Computed values

With r²SCAN+rVV10, we obtain for Cs2SbI5 [I4mm] a 5p orbital population per Cs atom (occupied states) of 6.0, a cesium 5p band centre (filled states only, valence band top at zero) of -7.61 eV, a 5s orbital population per Sb atom (occupied states) of 1.9, an antimony 5s band centre (filled states only, valence band top at zero) of -8.24 eV, a 5p orbital population per Sb atom (occupied states) of 2.5 and a 5p orbital population per I atom (occupied states) of 5.4.
With an estimate of Ce³⁺'s light (r²SCAN+U ΔSCF and a learned potential's force constants, scaled to measurement), we obtain for calcium lanthanum aluminum oxide (CaLaAlO₄) [#62] an estimated E_em (Ce³⁺, 5d→4f) of 2.75 eV.
With r2SCAN, we obtain for CsCl-type HgMn [#221] a density of 11.60 g/cm^3, a formation energy ΔE_cp relative to the most competing phases of 35 meV per atom, an E_coh of 1.81 eV per atom and a DOS at E_F of 0.46 per eV per atom.
Calculations on neodymium indium sulfide (Nd₃InS₆) [#58] with r2SCAN yield a Frohlich constant for electrons of 1.59, a polaron binding energy E_pol (electron) of 46 meV, an e⁻ polaron eff. mass of 0.77 m_e and an effective LO phonon energy ħω_LO of 28 meV.
With r²SCAN + spin-orbit coupling, we obtain for CaWON2 [P1] (remark: The undoped crystal's own electrons and holes change the coefficient by 10 μV/K or more up to 10¹⁸ per cm³ at 900 K, and the second set's often at heavier doping and lower temperature too. Those values hang on the gap, and on giving electrons and holes the same relaxation time. r2SCAN usually makes a gap too narrow. HSE06 gives these bands a gap of 1.62 eV) an intrinsic conductivity normalised by the relaxation time τ at 600 K of 0.00035 ×10¹⁸ per Ω m s and an intrinsic conductivity normalised by the relaxation time τ at 900 K of 0.018 ×10¹⁸ per Ω m s.
Calculations on intermetallic NaPd₂In₄ [#123] with r2SCAN yield a computed energy band gap of 0.00 eV.
With r2SCAN, we obtain for NdCo3Si2 [P6/mmm] a rigidity modulus of 109 GPa and an elastic modulus (E) of 271 GPa.
Calculations on strontium platinum germanide (SrPtGe) [#109] with r2SCAN yield a (ρλ)_max (worst transport axis) of 60.7 ×10⁻¹⁶ Ω m².
Calculations on calcium gallium tin nitride (Ca₂GaSnN₃) [#2] with r2SCAN yield a density of 4.84 g/cm^3, a formation energy ΔE_cp relative to the most competing phases of 59 meV per atom and an E_coh of 4.23 eV per atom.
With r²SCAN+rVV10, we obtain for GaTeF [#58] a bulk/shear modulus ratio of 1.68, a longitudinal wave velocity of 3.09 km s⁻¹, a transverse speed of sound of 1.78 km s⁻¹, a mean acoustic wave velocity of 1.98 km s⁻¹, a θ_D of 208 K and a lower limit of lattice thermal conductivity of 0.46 W/(m·K).
Calculations on orthorhombic Nb₂B₃ (010) deposited on rhombohedral Ba₂NF (0001) with r²SCAN+rVV10 yield a shortest film–substrate distance of 2.10 Å and an interfacial dipole energy of 1.86 eV.
Calculations on SrMnGe [P4/nmm] with r2SCAN yield a density of 4.94 g/cm^3, a formation energy ΔE_cp relative to the most competing phases of -68 meV per atom and an E_coh of 3.54 eV per atom.
With r²SCAN + spin-orbit coupling, we obtain for Rb2SiTe3O12 [R-3m] a r²SCAN bandgap including SOC of 1.72 eV.
With HSE06, we obtain for sodium silver rhodium fluoride (NaAg₂RhF₆) [#148] a computed E_g (direct) of 4.02 eV and a computed band gap including spin-orbit coupling of 3.74 eV.
Calculations on bismuth platinum telluride (BiPt₂Te₂) [#194] with r²SCAN+rVV10 yield an E_exfol of 37.4 meV/Å^2, an E_exf per atom of 113 meV per atom, a N(E_F) of the monolayer of 0.46 per eV per atom, a Φ_monolayer of 4.80 eV and an overall nucleus-to-nucleus thickness of the 2D sheet of 5.35 Å.
With r²SCAN+U, we obtain for potassium copper nickel fluoride (K₂CuNiF₆) [#123] a magnetic moment of 0.10 μ_B/atom.
Calculations on Pm-3m NiAl(110) on C2/c GdNbO4(110), fit 3 with r²SCAN+rVV10 (remark: this method failed a lab check: work of separation) yield an ideal work of separation of 1.01 J/m2.
With r2SCAN, we obtain for thallium nickel palladium selenide (Tl₂Ni₃PdSe₆) [#164] a cell volume per atom of 22.2 Å³ per atom.
Calculations on NbMnFe4 [F-43m] with r2SCAN yield a rigidity modulus of 100 GPa, an elastic modulus (E) of 249 GPa, a Poisson coefficient of 0.24, a density of 7.81 g/cm^3, a B of 161 GPa and a universal anisotropic index of 0.04.
With HSE06, we obtain for interstitial H in BaCu6Ge2S8 [Pbcm] a (+1/−1) level relative to the valence band maximum of 1.18 eV and a (+1/−1) level's depth below the conduction band minimum of 0.91 eV.
With r²SCAN + spin-orbit coupling, we obtain for IrSi₃P₃ [#4] an intrinsic conductivity normalised by the relaxation time τ at 900 K of 0.00065 ×10¹⁸ per Ω m s.
Calculations on Sr₂Na₃SbO₆ [#12] with r2SCAN yield a C46 of -14.8 GPa.
With r²SCAN+rVV10 and r²SCAN, we obtain for ordered Hg₀.₅Zn₀.₅Te [#26] (remark: signs depend on the cell's orientation) a piezoelectric coefficient d15 of -4.6 pC/N, a piezoelectric coefficient d24 of -3.5 pC/N, a piezoelectric coefficient d31 of -1.9 pC/N, a piezoelectric coefficient d32 of -0.9 pC/N and a piezoelectric coefficient d33 of 1.3 pC/N.
With r2SCAN, we obtain for Zr₄BN₂ [#63] a density of 6.72 g/cm^3, a formation energy ΔE_cp relative to the most competing phases of 56 meV per atom, an E_coh of 6.84 eV per atom and a DOS at E_F of 0.31 per eV per atom.
Calculations on intermetallic LaYSc₂ [#65] with r2SCAN yield a ⟨V_Bader⟩(La) of 33.4 Å³, a ⟨V_Bader⟩(Y) of 25.4 Å³ and a ⟨V_Bader⟩(Sc) of 29.5 Å³.
With r2SCAN, we obtain for aluminum nitride (AlN) [#160] (uniaxial strain ∥ [0001]: -0.8%) a lowest Γ-point phonon frequency excluding acoustic modes (imaginary reported as negative) of 146.0 cm⁻¹, a directionally averaged lattice thermal conductivity κ_L at 300 K of 232.5 W/(m·K), a phonon thermal conductivity perpendicular to the c-axis at 300 K of 256.7 W/(m·K) and an average κ_L at 300 K (isotopically pure) of 232.8 W/(m·K). In experiments on unstrained AlN (2H, P63mc), the thermal conductivity is 2.85 W/(cm K). In experiments on unstrained AlN (P63mc), the thermal conductivity is 170 W/(m K) (packaging ceramic).
Calculations on K₆H₂ClF₃ [#12] with r2SCAN yield a splitting of the top two valence bands of 0.01 eV.
With PET-OMat-S (machine-learned potential), we obtain for ZrCo6Pb4Si2 [P-6m2] a formation energy per atom of 0.16 eV per atom.
Calculations on antisite Te on the Bi sublattice (Te_{Bi}) in BiSb₇Te₁₂ [#12] with r²SCAN+rVV10 with HSE06 band edges (remark: further charges may be stable) yield a (+1/−1) level relative to the valence band maximum of 0.28 eV and a (+1/−1) level's depth below the conduction band minimum of 0.20 eV.
Calculations on lanthanum tin antimonide (LaSnSb₂) [#123] with r²SCAN+rVV10 yield a main component V_zz of the EFG tensor at Sb of 33.5 ×10²¹ V/m², a η_Q(Sb) of 0.21, a magnitude of the Sb quadrupole coupling constant of 439 MHz and a highest ν_NQR(Sb) of 131 MHz.
With Boltzmann equation in r²SCAN+U, we obtain for lutetium vanadium tungsten oxide (LuVWO₆) [#33] (temperature: 300) a r2SCAN+U average phonon linewidth-to-frequency ratio at 300 K of 1.5 % and a coherence fraction κ_C/κ_L at 300 K (r2SCAN+U, BTE) of 6.95 %.
Calculations on lithium zirconium arsenide (Li₂ZrAs₂) [#164] with r2SCAN yield a density of states at the Fermi level of 0.054 per eV per atom.